Computed values

r²SCAN gives Ge₄Ni₁₅Zr in No. 123 a heat of formation of -0.27 eV per atom.
r²SCAN predicts that LaNNiP in No. 129 has a bulk modulus B of 158 GPa.
GGA-PBEsol predicts that AsClSr₂ in No. 166 (+2% (0001) biaxial strain) has a total energy per atom referenced to zero strain of 4.797 meV per atom and a mean in-plane normal stress in the tension-positive convention of 1.248 GPa.
LDA gives CdCr₂S₄ thiospinel a heat of formation of -0.66 eV per atom.
r²SCAN predicts that Sr2Pd2Cu in C2/c has an absorptive part of the interband relative permittivity at 3 eV of 8.2 and an absorptive part of the interband relative permittivity at 5 eV of 4.8.
r2SCAN with HSE06 band edges gives a Mg(Na) center in NaO₁₂P₃Sn₂ in No. 167 (Δμ at the growth limit of lowest defect ΔHf) a defect formation energy E^f for a mid-gap Fermi level of 0.56 eV.
r2SCAN+rVV10 predicts that C₄H₁₀ClN in No. 62 has a nearest-neighbour H–N distance of 1.05 Å, a nearest-neighbour C–H distance of 1.09 Å and a nearest-neighbour H–Cl distance of 2.03 Å.
r²SCAN gives In₄Ni₂Y₅ in No. 55 an electric field gradient Vzz at Ni of 5.81 ×10²¹ V/m², an EFG asymmetry parameter η at the Ni site of 0.36, a Ni quadrupolar coupling constant CQ (absolute value) of 22.8 MHz and a highest pure quadrupole resonance frequency of nickel of 11.6 MHz.
r²SCAN gives Au₃InLa₂ in No. 69 a free-carrier plasma frequency of 3.76 eV, an RMS Fermi velocity of 4.43 ×10⁵ m/s, a ρ0λ product of 17.3 ×10⁻¹⁶ Ω m², a lowest free-carrier plasma energy of 3.63 eV, an ωp,max of 3.84 eV and a best-axis ρλ of 15.7 ×10⁻¹⁶ Ω m².
r²SCAN predicts that LaMg₂Sr in No. 123 has a free-carrier plasma frequency of 2.86 eV, an RMS Fermi velocity of 3.74 ×10⁵ m/s, a ρ0λ product of 23.8 ×10⁻¹⁶ Ω m², a lowest free-carrier plasma energy of 1.96 eV, an ωp,max of 3.22 eV and a best-axis ρλ of 19.0 ×10⁻¹⁶ Ω m².
r2SCAN+rVV10 gives CuK₅O₂S in No. 123 an energy above the ground-state hull of 4 meV per atom, an E_coh per atom of 3.18 eV per atom and a theoretical density of 2.30 g/cm³.
r²SCAN gives As₃La₂Pd₆ in No. 189 an ε1 at 633 nm of 1.2 and an imaginary part of the dielectric function at 633 nm of 20.
r²SCAN gives GeO₄Zr in No. 88 a dω_max/dP of 4.0 cm-1/GPa, a Grüneisen parameter of the highest-frequency mode of 1.13, a minimum Grüneisen coefficient of vibrational modes with wavenumbers of at least 50 cm-1 of -0.92 and a bulk modulus (K) of 225 GPa. In experiments on GeO4Zr (I41/a), the bulk modulus is 238 GPa (high-pressure angle-dispersive powder X-ray diffraction).
r2SCAN+U predicts that GaCrF6 in P312 has a Debye velocity vD of 3.90 km s⁻¹, a highest acoustic velocity v_max over all propagation directions of 6.68 km s⁻¹, a minimum sound velocity over all directions of 3.09 km s⁻¹, a longitudinal acoustic impedance of the polycrystalline aggregate of 27.3 MRayl and a minimum lattice thermal conductivity at 300 K (Cahill model) of 1.24 W/mK.
r²SCAN gives the (010) surface of MgO₄Zn₃ in No. 8 (MgO4Zn3-terminated, with MgO4Zn3 beneath, from the bulk band edges) an E_vac − E_CBM of 4.15 eV.
r2SCAN+rVV10 gives AgIn6Bi2 in P21/c a DOS(EF) of 0.45 per eV per atom.
AFQMC on cohesion (with the RPA's size correction) gives BaN₈Si₆ in No. 44 an E_coh (AFQMC) of 5.94 eV per atom and a ratio of the correlation contribution to the total cohesive energy of 37 %.
HSE06 gives Cr₂Na₂Se₆Si in No. 12 a calculated band gap of 1.93 eV.
HSE06 gives a V(P)× center (next to 3 Mo and 3 Ta) in MoP₄Ta₂W in No. 187 (vs. pure elements, 32 atoms/cell) (remark: doubtful: it includes the strain energy of another functional's geometry) a formation energy of 4.08 eV.
r²SCAN gives Ni₂PZn in No. 62 a 3d orbital population per Ni atom (occupied states) of 8.9, a nickel 3d band centre (filled states only, Fermi level at zero) of -2.37 eV, a 3d orbital population per Zn atom (occupied states) of 10, a zinc 3d band centre (filled states only, Fermi level at zero) of -7.67 eV, a 3p orbital population per P atom (occupied states) of 4.0 and a phosphorus 3p band centre (filled states only, Fermi level at zero) of -5.52 eV.
PBE0 gives the Ga(Hf)–Y(Zr) center in HfO₄Zr in No. 7 (ordered alloy structure) (remark: Ga_Hf–Y_Zr(-4) can rearrange into a lower defect; some electrons of Ga_Hf–Y_Zr(-4) may be the host's own; the host may rearrange around Ga_Hf–Y_Zr(-4)) a (4-/2-) charge transition level above the VBM of 5.86 eV.
HSE06 gives an Al(Si) center in beta-N₄Si₃ in No. 176 (remark: shallow levels aren't counted) a q_max (most positive stable charge) of 0 e and a lowest charge at which the defect is stable of -1 e.
r2SCAN+rVV10 with HSE06 band edges predicts that Al on Zn's site in MgZnSe2 in Pmn21 has a (0/+) charge transition level above the VBM of 2.97 eV and a (0/+) charge transition level below the CBM of 0.04 eV.
r2SCAN+rVV10 predicts that CuKTe₃U in No. 63 has a nearest-neighbour Cu–Te distance of 2.61 Å, a nearest-neighbour U–Te distance of 3.04 Å and a nearest-neighbour K–Te distance of 3.50 Å.